We ran optB86b-vdW on rhombohedral tetraboron carbide and found that its average volume per atom is 7.4 A^3/atom.
When AlGa₂BiS₆ [C2/c] is calculated with DFT (r2SCAN), the average volume per atom is 23.4 A^3/atom.
We ran DFT (r2SCAN) on Ni₁₂Lu₂As₇ [P-6] and found that its average volume per atom is 13.3 A^3/atom.
In experiments on Ca2C2O6 (R-3c), the volume is 12.26 Å³/atom (diffraction). We ran DFT (r2SCAN) on Ca₂C₂O₆ [C2/m] and found that its average volume per atom is 13.9 A^3/atom.
We ran r2SCAN+rVV10 on ordered Ba₀.₅Ca₀.₅AgSb [P-3m1] and found that its average volume per atom is 27.9 A^3/atom.
Measurements on ZnV2O6 (C2) find a volume of 11.07 Å³/atom (diffraction). We ran DFT (r2SCAN) on ZnV2O6 [P-1] and found that its average volume per atom is 11.1 A^3/atom.
When NiSn2Pb2 [Immm] is calculated with PET-OMat-S (machine-learned potential), the average volume per atom is 26.3 A^3/atom.
When CuAt [F-43m] is calculated with HSE06+D3, the average volume per atom is 29.3 A^3/atom.